{"formula": "tetragonal LaFeAsO", "case": "(102) facet, terminated by FeO over As", "xc": "r²SCAN", "theoretical gap at face [eV]": 0.30}
{"formula": "Au₂CuAgIn₄Te₈", "sg": "Amm2", "case": "+3% (001) biaxial strain", "xc": "PET-OMat-S+D3(BJ) (machine-learned potential)", "energy relative to the unstrained cell [meV/atom]": 6.454, "mean in-plane stress, positive in tension [GPa]": 1.069}
{"formula": "V₂Ir₃Pt₃", "sg": "Pm", "xc": "r²SCAN", "states at the Fermi level per eV per atom of its element (V 3d)": 0.89, "states at the Fermi level per eV per atom of its element (Ir 5d)": 0.65, "states at the Fermi level per eV per atom of its element (Pt 5d)": 0.51}
{"formula": "Ca(BH4)2", "sg": "P42/m", "xc": "r²SCAN", "electron density of states mass [m_e]": 2.5, "effective density of conduction states at 300 K [per cm³]": 9.8e+19, "distance to the next conduction band [eV]": 0.04, "hole mass [m_e]": 1.2, "hole density of states mass [m_e]": 1.1, "effective density of valence states at 300 K [per cm³]": 3.1e+19}
{"formula": "B4TeO8", "sg": "C2/c", "xc": "r²SCAN", "elastic constant (C11) [GPa]": 303, "elastic constant (C12) [GPa]": 57.9, "elastic constant (C13) [GPa]": 84.1, "elastic constant (C22) [GPa]": 359, "elastic constant (C23) [GPa]": 43.7, "elastic constant (C33) [GPa]": 237}
{"formula": "Fr₃NpCl₆", "sg": "C2/m", "xc": "r2SCAN+U", "sizes of spin moments (with spin-orbit coupling, Np) [μB]": 3.57, "net spin moment (with spin-orbit coupling) [μB per formula unit]": 3.88}
{"formula": "Cs15RbSn8Br12Cl36", "sg": "Pmm2", "xc": "r²SCAN", "formation energy [eV per atom]": -1.71}
{"formula": "ordered Hf₀.₆Ti₀.₄NbO₃N", "sg": "P2₁", "xc": "HSE06", "formation energy [eV per atom]": -2.58}
{"formula": "RaSr₃Mn₄O₁₂", "sg": "P6̄m2", "xc": "HSE06", "theoretical band gap [eV]": 3.46}
{"formula": "InCr₂Te₄", "sg": "Fd3̄m", "xc": "r2SCAN+rVV10", "magnetisation [T]": 0.39, "spin polarisation at Fermi level [%]": 75}
{"formula": "a-Al₂O₃", "case": "Se(Al), avg. over sites", "xc": "r²SCAN", "remark": "the same calculation in HSE06 failed its lab check; a learned potential made the glass", "transition level above valence band (+3/+2) [eV]": -0.83, "transition level above valence band (+2/+1) [eV]": -0.51, "transition level above valence band (+1/0) [eV]": 1.97, "transition level above valence band (+3/+1) [eV]": -0.67}
{"formula": "MgLu2SiO6", "sg": "R-3", "xc": "r2SCAN+D3(BJ)", "volume [Å³ per atom]": 10.0}
{"formula": "GeO", "sg": "Pca2₁", "case": "H(O), 1-in-16 replacement", "xc": "HSE06", "remark": "doubtful", "theoretical widest gap near the Fermi level [eV]": 1.032}
{"formula": "Mn₂P₃O₁₀", "sg": "P2₁/m", "xc": "r2SCAN+U", "energy above hull [meV/atom]": 30, "density [g/cm³]": 3.38}
{"formula": "La₂Mg₆Ag", "sg": "C2/m", "xc": "r²SCAN", "elastic constant (C46) [GPa]": 9.6}
{"formula": "NiFe2Br6Cl2", "sg": "P-3", "xc": "r2SCAN+U+rVV10", "nearest neighbours (Fe–Cl) [Å]": 2.14, "nearest neighbours (Fe–Br) [Å]": 2.39, "nearest neighbours (Ni–Br) [Å]": 2.56}
{"formula": "Cu2InGaTe4", "sg": "I-42m", "case": "+1% biaxial strain in the (001) plane", "xc": "PET-MAD-S 1.6 (machine-learned potential)", "lowest optical phonon at the zone centre (negative if imaginary) [cm⁻¹]": 52.36}
{"formula": "Zr₃Te₄Se₂", "sg": "Cm", "xc": "MN15-L", "density of states within about 0.4 eV of the Fermi level [states/eV per atom]": 0.228}
{"formula": "La₂Y₃Rh₂", "sg": "C2/m", "xc": "r²SCAN", "plasma frequency [eV]": 2.57, "rms Fermi velocity [×10⁵ m/s]": 2.87, "resistivity times mean free path [×10⁻¹⁶ Ω m²]": 22.8, "lowest plasma frequency [eV]": 2.53, "highest plasma frequency [eV]": 2.59, "resistivity times mean free path along best axis [×10⁻¹⁶ Ω m²]": 21.9}
{"formula": "tetragonal EuVO₄", "sg": "I4₁/amd", "xc": "r²SCAN", "bulk modulus [GPa]": 124, "observed": "bulk modulus 119 GPa (powder, high-pressure X-ray diffraction in methanol-ethanol-water)"}
{"formula": "Mo₃Ge(110) (Pm3̄n) with an indium(110) (I4/mmm) overlayer, lattice match 3", "xc": "r2SCAN+rVV10", "work of separation [J/m²]": 3.33, "shortest distance across [Å]": 2.82, "contact potential [eV]": 0.172}
{"formula": "Ca₃GaAs₃", "sg": "P6₃/m", "xc": "r2SCAN+rVV10", "electron effective mass [electron masses]": 2.00}
{"formula": "α-quartz SiO₂", "case": "As(Si)-Zr(Si) associate", "xc": "HSE06", "net spin moment (charge +1) [μB]": 0}
{"formula": "Hg₂Nb₂O₇ pyrochlore", "xc": "r2SCAN shifted to the HSE06 gap", "direct absorption at 589 nm [per μm]": 0.00, "efficiency of an ideal solar cell 0.5 μm thick by direct absorption [%]": 6.4}